We ran rVV10 on C10H12N2 [P21/c] and found that its volume is 8 Å³/atom. Experimentally, C10H12N2 (P21/c) has a volume of 9.28 Å³/atom (298 K, diffraction).

When Au3InSb2 [I4/mmm] is calculated with SevenNet-l3i5 (machine-learned potential), the volume is 24 Å³/atom.

When GaAlS3 [Cc] is calculated with r²SCAN shifted to the HSE06 gap, the onset of direct absorption at 1 per μm is 3.48 eV, the theoretical onset above band gap is 0.12 eV, the onset of direct absorption at 10 per μm is 4.56 eV, the direct absorption at 589 nm is 0.00 per μm and the efficiency of an ideal solar cell 0.5 μm thick by direct absorption is 1.4 %.

We ran Boltzmann equation in r²SCAN+U on CdNpO4 [Cmmm] (temperature: 300) (remark: without scattering by spins) and found that its mean lattice thermal conductivity at 300 K by the Boltzmann equation in r2SCAN+U is 9.17 W/(m K) and its lattice thermal conductivity in r2SCAN+U at 300 K in the worst direction is 5.93 W/(m K).

When MgInAlO4 [P4122] is calculated with r2SCAN meta-GGA (remark: without LO-TO splitting), the top optical phonon is 750 cm-1.

We ran r2SCAN meta-GGA on Rb2KWO3F3 [Fmm2] and found that its energy above hull is 77 meV/atom, its cohesive energy is 4.82 eV/atom, its density is 4.61 g/cm³ and its formation energy with spin-orbit coupling is -2.666 eV/atom.

When PrFe4P12 [Im-3] is calculated with rVV10, the bulk modulus is 141 GPa.

When La3Zn8Ga3 [C2/m] is calculated with r2SCAN meta-GGA (remark: metallic, and in good metals electrons carry most of the heat), the bulk over shear modulus is 1.81, the longitudinal sound speed is 4.23 km/s, the transverse sound speed is 2.39 km/s, the mean sound speed is 2.66 km/s, the Debye temperature is 293 K and the minimum lattice thermal conductivity is 0.69 W/(m K).

When AuGeSiP3 [Cm] (on the lattice of AgGeSiP3) is calculated with DFT-LDA, the density of states within about 0.2 eV of the Fermi level is 0.145 states/eV per atom.

When C on N's site next to Fe on Ga's site in wurtzite GaN [P63mc] is calculated with HSE06 hybrid DFT, the binding energy (positive if they attract) (C_N(0) + Fe_Ga(0) → C_N–Fe_Ga(0)) is 0.83 eV.

When the NiAlSi(100) surface [P4/nmm] (no spin) is calculated with r2SCAN meta-GGA, the work function is 4.7 eV.

When Na3Bi2ScO6 [C2/m] is calculated with r2SCAN meta-GGA, the energy above hull is 89 meV/atom, the cohesive energy is 4.34 eV/atom, the density is 6.25 g/cm³ and the formation energy with spin-orbit coupling is -1.856 eV/atom.